Task: estimate the DFT (r2SCAN) result for LiTaF6 in R-3.
Answer: C_v(50 K) 40.0 J/(mol K), C_v(100 K) 84.8 J/(mol K), C_v(200 K) 136.8 J/(mol K), C_v(298 K) 162.4 J/(mol K), C_v(600 K) 188.0 J/(mol K) and C_v(1000 K) 195.2 J/(mol K)

Q: What does DFT (r2SCAN) give for Ca2Pd3O8 in C2/m?
A: The C_v(50 K) is 26 J/(mol K), the C_v(100 K) is 83 J/(mol K), the C_v(200 K) is 185 J/(mol K), the C_v(298 K) is 242 J/(mol K), the C_v(600 K) is 299 J/(mol K) and the C_v(1000 K) is 315 J/(mol K).

Q: What does DFT (r2SCAN) give for monoclinic praseodymium orthoniobate (PrNbO4)?
A: The C_v(50 K) is 19.8 J/(mol K), the C_v(100 K) is 52.2 J/(mol K), the C_v(200 K) is 93.6 J/(mol K), the C_v(298 K) is 115.2 J/(mol K), the C_v(600 K) is 138.6 J/(mol K) and the C_v(1000 K) is 145.2 J/(mol K).

Q: What does DFT (r2SCAN) give for hexagonal Y2O2(CN2) (yttrium oxide carbodiimide) in P6_3/mmc, hexagonal?
A: The C_v(50 K) is 14.7 J/(mol K), the C_v(100 K) is 52.5 J/(mol K), the C_v(200 K) is 101.5 J/(mol K), the C_v(298 K) is 126.0 J/(mol K), the C_v(600 K) is 153.3 J/(mol K) and the C_v(1000 K) is 164.5 J/(mol K).

Q: What does DFT (r2SCAN) give for monoclinic AgInW2O8 (silver indium tungsten oxide) in C2/c, monoclinic?
A: The C_v(50 K) is 47 J/(mol K), the C_v(100 K) is 107 J/(mol K), the C_v(200 K) is 184 J/(mol K), the C_v(298 K) is 226 J/(mol K), the C_v(600 K) is 275 J/(mol K) and the C_v(1000 K) is 289 J/(mol K).

Task: estimate the DFT (r2SCAN) result for CaGa4O7 in C2/c.
Answer: C_v(50 K) 37 J/(mol K), C_v(100 K) 97 J/(mol K), C_v(200 K) 178 J/(mol K), C_v(298 K) 223 J/(mol K), C_v(600 K) 275 J/(mol K) and C_v(1000 K) 289 J/(mol K)

Q: What does r2SCAN+U give for orthorhombic CrVO4 in Cmcm?
A: The C_v(50 K) is 8.4 J/(mol K), the C_v(100 K) is 34.2 J/(mol K), the C_v(200 K) is 79.8 J/(mol K), the C_v(298 K) is 105.0 J/(mol K), the C_v(600 K) is 134.4 J/(mol K) and the C_v(1000 K) is 143.4 J/(mol K).

Q: What does DFT (r2SCAN) give for CuIn2PS2 in I-4m2?
A: The C_v(50 K) is 46.8 J/(mol K), the C_v(100 K) is 85.2 J/(mol K), the C_v(200 K) is 124.2 J/(mol K), the C_v(298 K) is 136.8 J/(mol K), the C_v(600 K) is 146.4 J/(mol K) and the C_v(1000 K) is 148.2 J/(mol K).

Q: What does DFT (r2SCAN) give for monoclinic Cu2MgS3SeSi in Cm, monoclinic?
A: The C_v(50 K) is 48.0 J/(mol K), the C_v(100 K) is 100.0 J/(mol K), the C_v(200 K) is 155.2 J/(mol K), the C_v(298 K) is 176.0 J/(mol K), the C_v(600 K) is 192.8 J/(mol K) and the C_v(1000 K) is 196.8 J/(mol K).

Task: estimate the DFT (r2SCAN) result for ferruccite (sodium borofluoride) (NaBF4).
Answer: C_v(50 K) 31.8 J/(mol K), C_v(100 K) 60.0 J/(mol K), C_v(200 K) 89.4 J/(mol K), C_v(298 K) 106.8 J/(mol K), C_v(600 K) 132.6 J/(mol K) and C_v(1000 K) 142.8 J/(mol K)
Experimentally, it has a heat capacity of 120.3 J/(mol K) (298.15 K, evaluated compilation).

Task: estimate the DFT (r2SCAN) result for fcc copper (Cu).
Answer: C_v(50 K) 5.7 J/(mol K), C_v(100 K) 15.3 J/(mol K), C_v(200 K) 21.8 J/(mol K), C_v(298 K) 23.5 J/(mol K), C_v(600 K) 24.6 J/(mol K) and C_v(1000 K) 24.8 J/(mol K)
Experiment gives Cu (Fm-3m) a heat capacity of 24.1 J/(mol K).

Task: estimate the r2SCAN+U result for NiMnCr2O6 in R3.
Answer: C_v(50 K) 9 J/(mol K), C_v(100 K) 46 J/(mol K), C_v(200 K) 128 J/(mol K), C_v(298 K) 178 J/(mol K), C_v(600 K) 228 J/(mol K) and C_v(1000 K) 241 J/(mol K)

Q: What does DFT (r2SCAN) give for monoclinic mercury cadmium oxide (HgCdO2) in C2/m, monoclinic?
A: The C_v(50 K) is 30.0 J/(mol K), the C_v(100 K) is 51.2 J/(mol K), the C_v(200 K) is 74.4 J/(mol K), the C_v(298 K) is 85.2 J/(mol K), the C_v(600 K) is 95.2 J/(mol K) and the C_v(1000 K) is 98.0 J/(mol K).

Task: estimate the r2SCAN+rVV10 result for Sr5SnTe6 in C2/m.
Answer: C_v(50 K) 170 J/(mol K), C_v(100 K) 254 J/(mol K), C_v(200 K) 287 J/(mol K), C_v(298 K) 294 J/(mol K), C_v(600 K) 298 J/(mol K) and C_v(1000 K) 299 J/(mol K)

Task: estimate the DFT (r2SCAN) result for Zr5Sb4 in P63/mcm.
Answer: C_v(50 K) 79.2 J/(mol K), C_v(100 K) 161.1 J/(mol K), C_v(200 K) 205.2 J/(mol K), C_v(298 K) 215.1 J/(mol K), C_v(600 K) 222.3 J/(mol K) and C_v(1000 K) 223.2 J/(mol K)

Task: estimate the r2SCAN+rVV10 result for perovskite BaZrS3 in Pnma.
Answer: C_v(50 K) 39.0 J/(mol K), C_v(100 K) 77.5 J/(mol K), C_v(200 K) 107.0 J/(mol K), C_v(298 K) 116.0 J/(mol K), C_v(600 K) 122.5 J/(mol K) and C_v(1000 K) 124.0 J/(mol K)
As measured, it has a heat capacity of 125.6 J/(mol K) (powder, 298.15 K, low-temperature calorimetry).

Task: estimate the r2SCAN+rVV10 result for orthorhombic strontium tin arsenide (Sr5Sn2As6) in Pbam, orthorhombic.
Answer: C_v(50 K) 135 J/(mol K), C_v(100 K) 246 J/(mol K), C_v(200 K) 300 J/(mol K), C_v(298 K) 313 J/(mol K), C_v(600 K) 321 J/(mol K) and C_v(1000 K) 324 J/(mol K)

Task: estimate the DFT (r2SCAN) result for CuTi2O2(PO4)2 in P21/c.
Answer: C_v(50 K) 30 J/(mol K), C_v(100 K) 93 J/(mol K), C_v(200 K) 190 J/(mol K), C_v(298 K) 248 J/(mol K), C_v(600 K) 326 J/(mol K) and C_v(1000 K) 354 J/(mol K)

Q: What does DFT (r2SCAN) give for tetragonal zirconium nickel silicide (ZrNi2Si2) in I4/mmm, tetragonal?
A: The C_v(50 K) is 18.0 J/(mol K), the C_v(100 K) is 54.5 J/(mol K), the C_v(200 K) is 93.5 J/(mol K), the C_v(298 K) is 108.0 J/(mol K), the C_v(600 K) is 120.0 J/(mol K) and the C_v(1000 K) is 123.0 J/(mol K).

Q: What does DFT (r2SCAN) give for Sr3Rh2O6 in R-3c?
A: The C_v(50 K) is 40 J/(mol K), the C_v(100 K) is 106 J/(mol K), the C_v(200 K) is 188 J/(mol K), the C_v(298 K) is 227 J/(mol K), the C_v(600 K) is 261 J/(mol K) and the C_v(1000 K) is 270 J/(mol K).

Task: estimate the DFT (r2SCAN) result for Sr2SnO4 in Pbam.
Answer: C_v(50 K) 23.8 J/(mol K), C_v(100 K) 65.1 J/(mol K), C_v(200 K) 120.4 J/(mol K), C_v(298 K) 144.2 J/(mol K), C_v(600 K) 165.9 J/(mol K) and C_v(1000 K) 171.5 J/(mol K)

Q: What does r2SCAN+rVV10 give for orthorhombic F2GeO in Pnna, orthorhombic?
A: The C_v(50 K) is 20.4 J/(mol K), the C_v(100 K) is 40.8 J/(mol K), the C_v(200 K) is 62.4 J/(mol K), the C_v(298 K) is 74.8 J/(mol K), the C_v(600 K) is 91.2 J/(mol K) and the C_v(1000 K) is 96.4 J/(mol K).

Task: estimate the r2SCAN+rVV10 result for CuAu-type copper indium ditelluride (CuInTe2).
Answer: C_v(50 K) 46.0 J/(mol K), C_v(100 K) 77.2 J/(mol K), C_v(200 K) 93.2 J/(mol K), C_v(298 K) 96.8 J/(mol K), C_v(600 K) 98.8 J/(mol K) and C_v(1000 K) 99.6 J/(mol K)

Task: estimate the r2SCAN+rVV10 result for cadmoselite (cadmium(II) selenide) (CdSe).
Answer: C_v(50 K) 22.2 J/(mol K), C_v(100 K) 37.4 J/(mol K), C_v(200 K) 46.0 J/(mol K), C_v(298 K) 48.0 J/(mol K), C_v(600 K) 49.4 J/(mol K) and C_v(1000 K) 49.8 J/(mol K)
In the lab, it shows a heat capacity of 48.46 J/(mol K).